{"formula": "Ba3Sr2Au4", "sg": "C2/m", "xc": "r²SCAN", "convex hull distance ΔE_hull [meV atom⁻¹]": 48, "cohesive energy [eV/atom]": 3.29, "DOS(E_F) [per eV per atom]": 0.64, "bare electronic specific heat coefficient γ [mJ/(mol K²)]": 13.50, "mass per unit volume [g/cm^3]": 6.48, "spin-orbit-corrected formation energy per atom [eV/atom]": -0.679}
{"formula": "NiPdGaAl", "sg": "F-43m, no. 216", "xc": "r²SCAN", "convex hull distance ΔE_hull [meV atom⁻¹]": 93, "cohesive energy [eV/atom]": 4.37, "DOS(E_F) [per eV per atom]": 0.36, "bare electronic specific heat coefficient γ [mJ/(mol K²)]": 3.40, "mass per unit volume [g/cm^3]": 8.27}
{"formula": "NaLi5", "sg": "P-62m", "xc": "PET-OMAD-S (machine-learned potential)", "linear CTE α_avg (300 K) [×10⁻⁶ K⁻¹]": 30.01, "Grüneisen γ(300 K)": 0.633, "C_P(T = 300 K) [J/(mol K)]": 141.36, "third-law entropy at 298.15 K [J/(mol K)]": 184.38}
{"formula": "VSb3N5", "sg": "Cm, no. 8", "xc": "PBEsol+DMFT", "Sommerfeld parameter γ [mJ/(mol K²)]": 5.598}
{"formula": "V2CPb", "sg": "P6_3/mmc, no. 194", "xc": "PBEsol+DMFT", "Sommerfeld parameter γ [mJ/(mol K²)]": 6.580}
{"formula": "Ca2MgNSb", "sg": "P4/mmm, no. 123", "xc": "r²SCAN", "lowest optical phonon frequency at Γ (imaginary shown as negative) [1/cm]": 77.66, "linear CTE α_avg (300 K) [×10⁻⁶ K⁻¹]": 12.77, "α_⊥c(300 K) [×10⁻⁶ K⁻¹]": 13.71, "linear thermal expansion coefficient parallel to the c axis at 300 K [×10⁻⁶ K⁻¹]": 10.89, "Grüneisen γ(300 K)": 1.459, "C_P(T = 300 K) [J/(mol K)]": 113.30}
{"formula": "Ti2Pt3Cu2", "sg": "C2/m", "xc": "r²SCAN", "convex hull distance ΔE_hull [meV atom⁻¹]": 73, "cohesive energy [eV/atom]": 5.57, "DOS(E_F) [per eV per atom]": 0.49, "bare electronic specific heat coefficient γ [mJ/(mol K²)]": 7.98, "mass per unit volume [g/cm^3]": 13.35, "spin-orbit-corrected formation energy per atom [eV/atom]": -0.678}
{"formula": "EuNi2As2", "sg": "I4/mmm, no. 139", "xc": "r²SCAN", "vibrational entropy at 50 K [J/(mol K)]": 24.0, "vibrational entropy at 100 K [J/(mol K)]": 69.5, "vibrational entropy at 200 K [J/(mol K)]": 140.0, "vibrational entropy at 298 K [J/(mol K)]": 186.0, "vibrational entropy at 600 K [J/(mol K)]": 271.0, "vibrational entropy at 1000 K [J/(mol K)]": 334.5}
{"formula": "BaSrPd4Sn4", "sg": "P-1, no. 2", "xc": "PBEsol+DMFT", "Sommerfeld parameter γ [mJ/(mol K²)]": 10.68}
{"formula": "SnV2S5Te", "sg": "P3m1, no. 156", "case": "+1.5% (0001) biaxial strain, out-of-plane dimension fixed", "xc": "PBEsol+DMFT", "Sommerfeld parameter γ [mJ/(mol K²)]": 47.673}
{"formula": "SrCoAuP", "sg": "P4/nmm", "xc": "r²SCAN", "convex hull distance ΔE_hull [meV atom⁻¹]": 61, "cohesive energy [eV/atom]": 4.10, "DOS(E_F) [per eV per atom]": 0.52, "bare electronic specific heat coefficient γ [mJ/(mol K²)]": 4.92, "mass per unit volume [g/cm^3]": 7.86, "spin-orbit-corrected formation energy per atom [eV/atom]": -0.766}
{"formula": "ScZrRuCu", "sg": "F-43m, no. 216", "xc": "r²SCAN", "convex hull distance ΔE_hull [meV atom⁻¹]": 56, "cohesive energy [eV/atom]": 5.42, "DOS(E_F) [per eV per atom]": 0.60, "bare electronic specific heat coefficient γ [mJ/(mol K²)]": 5.64, "mass per unit volume [g/cm^3]": 7.35}
{"formula": "BiSe2", "sg": "C2/m", "xc": "r2SCAN+rVV10", "heat capacity C_v at 50 K [J/(mol K)]": 37.5, "heat capacity C_v at 100 K [J/(mol K)]": 59.1, "heat capacity C_v at 200 K [J/(mol K)]": 70.2, "heat capacity C_v at 298 K [J/(mol K)]": 72.6, "heat capacity C_v at 600 K [J/(mol K)]": 74.4, "heat capacity C_v at 1000 K [J/(mol K)]": 74.7}
{"formula": "Fe2CuAl2", "sg": "R-3m, no. 166", "xc": "r²SCAN", "convex hull distance ΔE_hull [meV atom⁻¹]": 43, "cohesive energy [eV/atom]": 4.28, "DOS(E_F) [per eV per atom]": 0.37, "bare electronic specific heat coefficient γ [mJ/(mol K²)]": 4.30, "mass per unit volume [g/cm^3]": 6.08}
{"formula": "Mn2P", "sg": "I4/mcm, no. 140", "xc": "PBEsol+DMFT", "Sommerfeld parameter γ [mJ/(mol K²)]": 14.793, "observed": "Mn2P (P-62m): Sommerfeld coefficient = 23.7 mJ/(mol K²) (by adiabatic calorimetry)"}
{"formula": "Ba2NiCuAs2", "sg": "P-6m2", "xc": "r²SCAN", "convex hull distance ΔE_hull [meV atom⁻¹]": 44, "cohesive energy [eV/atom]": 3.91, "DOS(E_F) [per eV per atom]": 0.42, "bare electronic specific heat coefficient γ [mJ/(mol K²)]": 5.94, "mass per unit volume [g/cm^3]": 6.17}
{"formula": "TiCuZn", "sg": "P-62m", "xc": "r²SCAN", "convex hull distance ΔE_hull [meV atom⁻¹]": 29, "cohesive energy [eV/atom]": 3.54, "DOS(E_F) [per eV per atom]": 0.48, "bare electronic specific heat coefficient γ [mJ/(mol K²)]": 3.42, "mass per unit volume [g/cm^3]": 7.01}
{"formula": "NiPd6Zn5", "sg": "Cmmm", "xc": "r²SCAN", "convex hull distance ΔE_hull [meV atom⁻¹]": 18, "cohesive energy [eV/atom]": 3.55, "DOS(E_F) [per eV per atom]": 0.32, "bare electronic specific heat coefficient γ [mJ/(mol K²)]": 9.0, "mass per unit volume [g/cm^3]": 10.31}
{"formula": "Ca8SnBi5", "sg": "I-4, no. 82", "xc": "r2SCAN+rVV10", "convex hull distance ΔE_hull [meV atom⁻¹]": 45, "cohesive energy [eV/atom]": 3.38, "DOS(E_F) [per eV per atom]": 0.12, "bare electronic specific heat coefficient γ [mJ/(mol K²)]": 4.1, "mass per unit volume [g/cm^3]": 5.57, "spin-orbit-corrected formation energy per atom [eV/atom]": -0.956}
{"formula": "Cu2NiO3", "sg": "I4/mmm, no. 139", "xc": "r2SCAN, harmonic, at constant volume", "harmonic vibrational heat capacity at 298 K calculated with r2SCAN [J/(mol K)]": 126.6}
{"formula": "NbCo2B4", "sg": "Immm", "xc": "PBEsol+DMFT at 600 K with a fixed double counting", "percentage of magnetic-ion-derived states at the poorer edge of the DMFT gap E_g, reported as 0 if E_g is zero or set by a wide band [%]": 0.00, "electronic heat capacity coefficient by DMFT [mJ/(mol K²)]": 6.02}
{"formula": "Ba(O2)3", "sg": "C2/c, no. 15", "xc": "r²SCAN", "bulk modulus without zero-point or thermal effects [GPa]": 24, "bulk modulus B at 0 K [GPa]": 21, "bulk modulus B at 300 K [GPa]": 14, "constant-pressure heat capacity at 300 K [J/(mol K)]": 154.0, "specific heat capacity at 300 K [J g⁻¹ K⁻¹]": 0.659}
{"formula": "MnP-type PdGe", "sg": "Pnma, no. 62", "xc": "r²SCAN", "convex hull distance ΔE_hull [meV atom⁻¹]": 0.0, "cohesive energy [eV/atom]": 4.41, "DOS(E_F) [per eV per atom]": 0.26, "bare electronic specific heat coefficient γ [mJ/(mol K²)]": 1.22, "mass per unit volume [g/cm^3]": 9.21}
{"formula": "CrHf2N4", "sg": "P63/mmc", "xc": "r2SCAN, harmonic, at constant volume", "harmonic vibrational heat capacity at 298 K calculated with r2SCAN [J/(mol K)]": 132.3}